Computed values

According to r2SCAN+rVV10, Sb$_{2}$Se$_{3}$ (P2$_{1}$/c) has a bulk modulus of 20 GPa. Experiment gives Sb2Se3 (Pnma) a bulk modulus of 30 GPa (powder, pressure-volume equation of state).
At the DFT (r2SCAN) level, Ag$_{2}$Au$_{8}$In (C2/m) shows a bulk modulus of 123 GPa.
According to r2SCAN+U, BaMo2O4 (P21212) has a bulk modulus of 102 GPa.
According to r2SCAN+rVV10, Sr$_{3}$Ge$_{2}$As$_{4}$ (P2$_{1}$/c) has a bulk modulus of 49 GPa.
At the hybrid DFT (HSE06) level, Y$_{3}$ScO (Pm$\bar{3}$m) shows a bulk modulus of 66 GPa.
At the DFT (r2SCAN) level, LaIrCuGa$_{2}$ (P4/nmm) shows a bulk modulus of 107 GPa.
According to hybrid DFT (HSE06), Os (P63/mmc) has a bulk modulus of 457 GPa. In the lab, Os (P63/mmc) shows a bulk modulus of 373 GPa (polycrystal, 298 K).
According to DFT (r2SCAN), Cs$_{2}$H$_{2}$SSe (P$\bar{1}$) (P$\bar{1}$ chemical order, 100% hetero-pairs) has a bulk modulus of 11 GPa.
At the MACE-MPA-0 (machine-learned potential) level, RuNiP (P-62m) shows a bulk modulus of 234 GPa.
According to DFT-PBEsol, Ba$_{2}$AuCu (R3m) has a bulk modulus of 19 GPa.
According to DFT (r2SCAN), LaYO3 (R3c) has a bulk modulus of 124 GPa.
According to DFT (r2SCAN), Zr$_{4}$PbC$_{2}$ (Cmcm) has a bulk modulus of 152 GPa.
At the DFT (r2SCAN) level, NaAsP2S6 (P1) shows a bulk modulus of 12 GPa.
According to DFT (r2SCAN), VRu3P2 (Pmc21) has a bulk modulus of 242 GPa.
According to r2SCAN+rVV10, BaCaS$_{2}$ (R$\bar{3}$m) has a bulk modulus of 53 GPa.
According to r2SCAN+rVV10, Ba$_{2}$AgSb (Fm$\bar{3}$m) has a bulk modulus of 33 GPa.